Calculated properties

Pb2CdF6 (P21/c)
functional: DFT-r2SCAN
atomic volume: 16.3 Å^3/atom

HfSrSb2Se2 (P4mm, tetragonal)
functional: DFT-PBE
atomic volume: 26.4 Å^3/atom

AuBa3 (R-3, rhombohedral)
functional: DFT-r2SCAN
atomic volume: 55.4 Å^3/atom

ordered K0.5Na0.5H (Fd-3m, cubic)
functional: r2SCAN+rVV10
atomic volume: 17.7 Å^3/atom

AgPd5P (P4/mmm, tetragonal)
functional: DFT-r2SCAN
atomic volume: 15.3 Å^3/atom

VTaC2 (P-6m2, hexagonal)
functional: DFT-PBEsol
atomic volume: 10.2 Å^3/atom

SbSeBr (Pnma)
functional: HSE06+D3
atomic volume: 27.1 Å^3/atom

TlSr (Pm-3m, cubic)
functional: DFT-PBE
atomic volume: 35.3 Å^3/atom
experimental value: volume 32.58 Å³/atom (diffraction)

TaBr2F2 (Pc, monoclinic)
functional: r2SCAN+rVV10
atomic volume: 24.6 Å^3/atom

In2ZnS4 (Cmcm, orthorhombic)
functional: DFT-PBE
atomic volume: 20.9 Å^3/atom
experimental value: In2ZnS4 (R3m): volume 22.90 Å³/atom (diffraction)

PdLuTe (F-43m, cubic)
functional: r2SCAN+rVV10
atomic volume: 23.2 Å^3/atom

ordered Na0.25Rb0.75H (Pmmm, orthorhombic), -1% uniaxial strain along [010]
functional: DFT-PBE
atomic volume: 24.0 Å^3/atom

Sr2NH (R-3m, rhombohedral)
functional: DFT (LDA)
atomic volume: 18.6 Å^3/atom

RhSCl (F-43m)
functional: r2SCAN+rVV10
atomic volume: 20.5 Å^3/atom

AcPbClF4 (R3m, rhombohedral)
functional: r2SCAN+rVV10
atomic volume: 17.8 Å^3/atom

Bi4S3Br6 (P31m, trigonal)
functional: r2SCAN+D4
atomic volume: 33.3 Å^3/atom

SnTi2Bi2As2O12 (R3, rhombohedral)
functional: DFT-r2SCAN
atomic volume: 13.3 Å^3/atom

Cu2LiS2 (P-4m2, tetragonal)
functional: DFT-r2SCAN
atomic volume: 16.9 Å^3/atom

TaMo2 (I4/mmm)
functional: EAM (force field)
atomic volume: 16.3 Å^3/atom

Ni6CoMn (Pmm2, orthorhombic)
functional: MACE-MPA-0 (machine-learned potential)
atomic volume: 11.2 Å^3/atom

LaFrO2 (P4/nmm, tetragonal)
functional: DFT-HSE06
atomic volume: 25.2 Å^3/atom

CaCdSn2O6 (R3)
functional: DFT-HSE06
atomic volume: 12.5 Å^3/atom

B2 RuAl
functional: DFT-PBEsol
atomic volume: 13.2 Å^3/atom
experimental value: volume 13.39 Å³/atom (diffraction)

FeO3H3 (P6_3, hexagonal)
functional: DFT-r2SCAN
atomic volume: 7.5 Å^3/atom

NbP (P-6m2, hexagonal)
functional: DFT-r2SCAN
atomic volume: 16.0 Å^3/atom

SrMgBiH (R-3m)
functional: DFT-PBEsol
atomic volume: 25.9 Å^3/atom

Tl5Sr (Cmmm, orthorhombic)
functional: DFT-PBEsol
atomic volume: 28.8 Å^3/atom

rock-salt MgS
functional: DFT-PBEsol
atomic volume: 17.4 Å^3/atom
experimental value: volume 17.61 Å³/atom (diffraction)

AsPO4 (P2_1, monoclinic)
functional: DFT-HSE06
atomic volume: 13.4 Å^3/atom
experimental value: AsPO4 (Pnma): volume 12.71 Å³/atom (diffraction)

PtTl2Br4 (P4/mmm, tetragonal)
functional: rev-vdW-DF2
atomic volume: 33.9 Å^3/atom

La5Pb3I (P63/mcm)
functional: DFT-PBE
atomic volume: 33.8 Å^3/atom
experimental value: volume 31.68 Å³/atom (293 K, diffraction)

hexagonal diamond Si, +3% biaxial strain in the (0001) plane
functional: DFT-r2SCAN
atomic volume: 21.2 Å^3/atom
experimental value: unstrained Si (Fd-3m): volume 20.02 Å³/atom (diffraction)